Compound; Space group; System; Method; Result; experimental value
cubic OsTcTaZr; F-43m, cubic; -; r²SCAN; "crystal density 13.97 g cm⁻³; signed distance to the hull of all other phases (positive above) 21 meV/atom; cohesive energy 7.59 eV per atom; density of states at the Fermi level 0.20 per eV per atom"; -
Ba2CaOsO6; Fm-3m; -; r²SCAN; formation energy per atom -2.5 eV per atom; -
BaCrSe3; P-1; -; r2SCAN+rVV10; "crystal density 5.18 g cm⁻³; signed distance to the hull of all other phases (positive above) 19 meV/atom; cohesive energy 4.19 eV per atom"; -
orthorhombic VAgCaO4; Imma, orthorhombic; -; r2SCAN+U; mean atomic volume 13 A^3/atom; VAgCaO4 (Pnma): volume 13.83 Å³/atom (diffraction)
triclinic Cr2F5; P-1, triclinic; -; r2SCAN+U; "maximum local magnetic moment 2.91 Bohr magnetons; μ_0M_s 0.00 T; energy of the lowest non-ferromagnetic order relative to the ferromagnetic state -74 meV per magnetic atom"; Cr2F5 (C2/c): ordered moment 3.59 μB (for Cr, the larger of two sites', assigned to Cr²⁺, at 2 K, by neutron diffraction, on a powder)
rhombohedral WPo3O9; R-3, rhombohedral; -; an optimally tuned hybrid (PBE-based, with a spin-orbit correction); calculated E_g,dir − E_g,fund (OT hybrid functional) 0.09 eV; -
ThRhH6; R-3m; -; r²SCAN; mean atomic volume 9 A^3/atom; -
InSbSeTe2; R3m; sheet, 3 layers; PBE+D3(BJ); energy of cleavage 0.5 J/m2; -
TiRhSn; F-43m; -; r2SCAN+rVV10; mean atomic volume 19 A^3/atom; -
AgCu2Cl3; I-4m2; (100) surface, 7.5 Å film; GGA-PBEsol; "average distance from each atom to its closest neighbor 2.277 Å; vertical distance between the film's topmost and bottommost nuclei 6.483 Å; smallest interatomic separation 2.179 Å"; -
Be in Al10Ga20In6N36; -; -; VASP (PBE+U); "defect level (VBM = 0) 0.6237 eV; log₁₀ of the hole capture rate constant -4.51 cm³/s; temperature position of the DLTS peak 246 K; emission energy 1.41 eV"; -
rhombohedral MnBr3; R3, rhombohedral; -; r2SCAN+rVV10; signed distance to the hull of all other phases (positive above) 21 meV/atom; -